DFT results

Within DFT-r2SCAN, Pa₂OsSi₂ [#71] is found to have a Si–Si nearest-neighbor distance of 2.42 Å, an Os–Si nearest-neighbor distance of 2.49 Å and a Pa–Si nearest-neighbor distance of 2.93 Å.
TiTaFePt [F-43m] was studied in EAM (force field), where its polycrystalline P-wave velocity equals 3.968 km/s, its transverse elastic wave velocity in the polycrystal equals 1.430 km/s and its elastic Debye temperature θ_D equals 195.0 K.
Within TPSS, NiAs-type AlAs is found to have an atomic volume of 18.3 A^3/atom. Measurements on AlAs (F-43m) find a volume of 22.67 Å³/atom (diffraction).
CsWF₇ [#205] was studied in r²SCAN + SOC, where its spin-orbit-induced spin splitting in the valence band equals 0.00 meV, its spin-splitting parameter α of the valence band equals 0.00 eV Å, its conduction-band spin splitting Δ_c equals 0.00 meV and its SOC-induced spin-splitting parameter α (conduction band) equals 0.00 eV Å.
Within DFT-HSE06, C₂H₇N₄NaO₂ [#62] is found to have an ε_∞ of 2.38, a n of 1.54, a birefringence of 0.140, a R (below E_g) of 0.046 and a clamped-ion polarisability of 10.4 Å³ per formula unit.
chalcopyrite AgGaSe2 [I-42d] was studied in GW (G0W0 from r²SCAN), where its quasiparticle weight at the valence band maximum equals 0.76 and its renormalisation factor Z at the conduction-band minimum equals 0.79.
wittichenite (BiCu₃S₃) was studied in DFT-r2SCAN, where its principal EFG component V_zz at the Bi site equals -34.6 ×10²¹ V/m², its asymmetry parameter of the electric field gradient at Bi equals 0.03, its unsigned quadrupole coupling constant (QCC) of Bi equals 353 MHz and its Bi NQR frequency ν_NQR (highest line) equals 58.8 MHz.
Sr₂CuAu [#11] was studied in DFT-r2SCAN, where its N(E_F) with SOC equals 0.58 per eV per atom.